Computed values

r²SCAN run on NiTe2 (space group Pa-3) finished: shear modulus (Hill average) = 37.09 GPa, Young's modulus (Hill average) = 96.64 GPa, elastic constant C11 = 132.8 GPa, elastic constant C12 = 56.09 GPa, elastic constant C44 = 36.26 GPa, Poisson's ratio (Hill average) = 0.303
r²SCAN run on Ti4Mn3Ru (space group Pmmm, No. 47), recoil-free γ-ray resonance absorption by ruthenium-99 finished: isomer shift against Ru metal (Ru) = 0.12 mm/s, quadrupole coupling (Ru) = -0.04 mm/s, field gradient Vzz (Ru) = -0.53 ×10²¹ V/m², field gradient's asymmetry (Ru) = 0.61
r²SCAN run on ZrTi2NiPd3As4 (space group Pm, No. 6) finished: energy of formation = -0.80 eV/atom
GGA-PBEsol run on Nb2MoCo (1 1 0) (space group P4/mmm, No. 123), thickness t = 4.5 Å finished: density of states within about 0.2 eV of the Fermi level = 0.990 states/eV per atom, largest spin moment on one atom = 0.000 μB
r²SCAN run on TaIr3Pd2 (space group P4mm, No. 99) finished: calculated band gap = 0.00 eV
r2SCAN+U and HSE06 run on samarium chromate(V) (space group I4122, No. 98) (remark: signs depend on the cell's orientation) finished: piezoelectric stress coefficient (e14) = 0.14 C/m²
M05 run on YCuSe2 (space group P2/m, No. 10), keeping the YCuS2 lattice finished: calculated smallest direct gap = 2.515 eV
HSE run on RbAuTeSe2 (space group C2/c, No. 15) finished: calculated smallest direct gap = 1.589 eV, hole mass (harmonic mean over directions) = 0.539 m_e
r²SCAN run on CdSiN2 (space group Pna21, No. 33) finished: electronic permittivity by r2SCAN = 5.25
r2SCAN+U run on Eu2YbWO6 (space group C2/m, No. 12) finished: site moments (Eu) = 6.58 μB, site moments (Yb) = -0.58 μB, site moments (W) = 0.48 μB
r²SCAN run on Y3Rh9Sn3B2 (space group P-62m, No. 189) finished: permittivity at 633 nm (ε1) = 2.3, permittivity at 633 nm (ε2) = 20
r2SCAN0 run on Li2Pt3B (space group P4332) finished: lattice constant a = 6.755 Å; vs expt.: a = 6.755 Å
r²SCAN run on ZnO (10-10)–PdAs2 interface finished: interface energy = 1.36 J/m²
r2SCAN+rVV10 run on hexagonal NbN (10-10) deposited on CoSi (100) finished: work of separation = 2.02 J/m², shortest distance across = 1.79 Å, contact potential = 1.01 eV
r²SCAN run on LaBiO3 (space group Pnma, No. 62) finished: hole mass (along c) = 1.1 m_e, hole mass (along a) = 1.1 m_e, hole mass (along b) = 2.1 m_e
r2SCAN+rVV10 run on Cs2(N3)Cl (space group P4/mbm, No. 127) finished: electron mass (in the ab plane) = 0.60 m_e, electron mass (along c) = 1.3 m_e
r2SCAN+rVV10 run on ZrGe2 (021) deposited on Ge2Sb2Te5 (0001) (remark: this method failed a lab check: work of separation) finished: work of separation = 0.456 J/m²
r2SCAN with HSE06 band edges run on AgNiSbS3 (space group P212121, No. 19), Sb on the Ni site (Sb_Ni), optimal growth conditions for forming the defect (remark: further charges may be stable) finished: formation energy with Fermi level at valence band top (charge +1) = -0.32 eV
HSE run on Sr5Sb2O2 (space group Ima2) finished: calculated least direct gap = 2.04 eV, calculated band gap with spin-orbit coupling = 1.80 eV, calculated least direct gap with spin-orbit coupling = 1.86 eV
r²SCAN run on Rb2CeNpN4 (space group P2/m, No. 10) finished: electron density of states mass = 5.5 m_e, effective density of conduction states at 300 K = 3.3e+20 per cm³, distance to the next conduction band of its spin = 0.00 eV, hole mass = 2.1 m_e, hole density of states mass = 2.2 m_e, effective density of valence states at 300 K = 8e+19 per cm³
r²SCAN run on ScMn3Ni8 (space group P3m1, No. 156) finished: mean Bader charge (Sc) = 1.58 e, mean Bader charge (Mn) = 0.67 e, mean Bader charge (Ni) = -0.45 e
HSE run on Na3BiS4 (space group I-43m, No. 217) finished: calculated smallest direct gap = 2.007 eV
PBE0 run on monoclinic zirconium dioxide, F in an interstitial position complexed with F in an interstitial position (F_i–F_i) (remark: the host may rearrange around F_i–F_i(0); the host may rearrange around F_i(0); F_i can rearrange into a lower defect) finished: binding energy (positive if they attract) (F_i(0) + F_i(0) → F_i–F_i(0)) = 1.72 eV
r²SCAN run on K2NiFe(CN)6 (space group Fm-3m) finished: other spins edge below the valence band top = 0.02 eV, other spins edge above the conduction band bottom = 0.99 eV
r²SCAN run on Mg3Ti2Al18 (space group Fd-3m, No. 227) finished: mean linear thermal expansion at 300 K = 14.8 ppm/K, mean linear thermal expansion from 300 to 1000 K = 16.0 ppm/K, fully quasi harmonic thermal expansion at 300 K = 15.9 ppm/K, electrons part of thermal expansion = 0.1 ppm/K, mean Gruneisen parameter at 300 K = 1.72, thermal pressure at 300 K = 3.7 MPa/K
r2SCAN+rVV10 shifted to the HSE06 gap run on NpS2Br2 (space group C2/m, No. 12) finished: calculated onset above band gap = 0.07 eV, onset of direct absorption at 10 per μm = 2.38 eV, direct absorption at 589 nm = 0.78 per μm, efficiency of an ideal solar cell 0.5 μm thick by direct absorption = 19.9 %
r²SCAN run on Sc3Ru4Si (space group P4/mmm, No. 123) finished: bulk modulus = 173 GPa
r2SCAN shifted to the HSE06 gap run on CsCaH2F (space group P4/mmm, No. 123) finished: refractive index at 589 nm (across c) = 1.72, refractive index at 589 nm (along c) = 1.71
r²SCAN run on largely disordered PtZr deposited on a-ZrO2, with 2 interfacial O atoms per nm² (remark: a learned potential made the glass; this method failed its lab check) finished: effective work function = 3.833 eV
r²SCAN run on SrPdIn (space group Pnma, No. 62) (remark: without LO-TO splitting) finished: top optical phonon = 146 cm-1
r²SCAN run on calcium thiosilicate (space group Ama2, No. 40) finished: mean Bader charge (Ca) = 1.55 e, mean Bader charge (Si) = 2.70 e, mean Bader charge (S) = -1.45 e
DD-RSH-CAM run on HgZn3Se4 (space group Pmn21, No. 31), Se monovacancy (V_Se), position 2a, x/a = 0, y/b = 0.16, z/c = 0.4 (remark: further charges may be stable) finished: transition level above valence band (+2/0) = 1.01 eV, transition level below conduction band (+2/0) = 1.19 eV